| Compound | Symmetry | System | Method | Remark | Result | lab value |
|---|---|---|---|---|---|---|
| KBa11Ru3OsH24O3F | Pm | - | r²SCAN | - | bulk modulus B 53 GPa | - |
| rock-salt PbSe | - | antisite Pb on the Se sublattice, in the growth that favours it most | r2SCAN+rVV10 with HSE06 band edges | further charges may be stable | formation energy with the Fermi level at midgap 1.86 eV | - |
| amorphous Al2SiO5 | - | O vacancy, mean over sites | HSE | this method missed its lab check; a learned potential made the glass; HSE06 spreads holes too much in silica; only 2 of 6 sites gave a value | vertical defect level above E$_{v}$, charge state +2 to +1 5.26 eV; vertical (Franck–Condon) +2 → +1 transition level below the CBM 0.49 eV | - |
| AlAs | I4/mmm | - | r²SCAN | - | DOS within ~0.4 eV of E$_{F}$ 0.308 states/eV per atom | - |
| rhombohedral La$_{7}$Al$_{8}$ThO$_{24}$ | R32, #155 | (01$\bar{1}$2) facet | r²SCAN | - | E$_{surf}$ 1.54 J/m² | - |
| trigonal LaScNi$_{2}$Sn$_{2}$ | P$\bar{3}$m1, #164 | - | r²SCAN | - | perceptual lightness L* 71; CIELAB red-green coordinate a* -1; CIELAB yellow-blue coordinate b* -2; C*$_{ab}$ 2 | - |
| tetragonal Nb$_{2}$SiO | P4/mmm, #123 | - | r²SCAN | - | ρ$_{calc}$ 6.48 g/cm^3; E$_{hull}$ (compound itself excluded from the hull) 335 meV atom⁻¹; cohesion energy 6.29 eV atom⁻¹; DOS(E$_{F}$) 0.55 per eV per atom | - |
| TaPdGe2 | P4/nmm | - | r²SCAN | - | bulk resistivity at room temperature 65.8 micro-ohm cm | - |
| Gd$_{2}$Ti$_{2}$O$_{7}$ (110) (Fd$\bar{3}$m)/InP (110) (F$\bar{4}$3m) | - | - | r2SCAN+rVV10 with HSE06 band edges | 4f levels left out | ΔE$_{v}$ (Gd$_{2}$Ti$_{2}$O$_{7}$ relative to InP) -2.72 eV; ΔE$_{c}$ (Gd$_{2}$Ti$_{2}$O$_{7}$ relative to InP) 0.388 eV | - |
| trigonal BiTiSbO$_{6}$ | P$\bar{3}$1c, #163 | (10$\bar{1}$0) facet, terminated by half a plane of Bi$_{2}$O$_{4}$ over TiSb | r²SCAN | - | surface relaxation Δz of the outer Bi atoms (relative to the slab center, outward positive) -0.14 angstrom | - |
| orthorhombic TaTi$_{3}$C$_{2}$Al$_{2}$ | Pmm2, #25 | - | GGA-PBEsol | - | calculated bandgap 0.00 eV | - |
| tetragonal Mo$_{5}$Si$_{3}$ | - | - | r²SCAN | - | superconducting gap variation across the Fermi surface (r2SCAN, SOC-corrected where applicable) 40 %; clean-limit λ$_{L}$ (r2SCAN, SOC-corrected where applicable) 70 nm; clean-limit coherence length (r2SCAN, with any SOC correction) 259 nm; product λ⟨ω²⟩ of EPC constant and mean square phonon frequency 299 meV²; α²F-weighted log-average phonon energy from r2SCAN, including any correction for SOC 22.0 meV | - |
| CaPd3Ge | P4mm | - | r²SCAN | - | average interband ε₂ between 800 and 2500 nm 35 | - |
| tetragonal MgGa$_{2}$SiAs$_{4}$ | I$\bar{4}$2m, #121 | - | r²SCAN | - | abs(C$_{Q}$) for As 120 MHz; highest NQR transition frequency for As 61.8 MHz | - |
| 2D heterostructure HfNBr/BiOI | - | - | r2SCAN+rVV10 | - | interlayer binding energy 12.5 meV/Å²; van der Waals gap 3.66 angstrom; interfacial dipole 0.123 eV | - |
| Ti4MnCo | P4/mmm | - | r²SCAN | - | average interband ε₂ between 800 and 2500 nm 33 | - |
| half-Heusler YNiBi | F-43m | at 4 GPa | GGA-PBEsol | without LO-TO splitting | maximum zone-center phonon frequency (no LO-TO splitting) 200 cm^-1 | - |
| (Ta$_{2}$O$_{5}$)$_{0.54}$(Lu$_{2}$O$_{3}$)$_{0.35}$(Al$_{2}$O$_{3}$)$_{0.11}$ glass | - | - | r2SCAN+rVV10 | a learned potential made the glass | vibrational specific heat (harmonic, T = 100 K) 0.127 J/g·K; vibrational specific heat (harmonic, T = 150 K) 0.185 J/g·K; vibrational specific heat (harmonic, T = 200 K) 0.230 J/g·K; vibrational specific heat (harmonic, T = 250 K) 0.264 J/g·K; vibrational specific heat (harmonic, T = 300 K) 0.290 J/g·K; vibrational specific heat (harmonic, T = 400 K) 0.324 J/g·K | - |
| Mn3P | P6322 | - | rMS-RPBEl | not the ground state | volume 13.3 Å³ per atom | Mn3P (I-4): volume = 12.13 Å³/atom (diffraction) |
| CsKPdSi2 | P-6m2 | - | GGA-PBEsol | - | softest optical mode frequency at q = 0 (negative if unstable) 25.22 cm^-1 | - |
| tetragonal LaAuGa$_{6}$ | P4/mmm, #123 | - | optB88-vdW | - | volume 20.3 Å³ per atom | - |
| In2Te5 | C2/m | - | r2SCAN+rVV10 | - | elastic tensor component C$_{46}$ -3.2 GPa | - |
| monoclinic VNi$_{4}$Ga | C2/m, #12 | - | r²SCAN | - | resistivity–mean free path product along the worst axis 25.5 ×10⁻¹⁶ Ω m² | - |
| cubic Ni$_{7}$O$_{8}$ | Fm$\bar{3}$m, #225 | - | HSE | - | volume 9.5 Å³ per atom | - |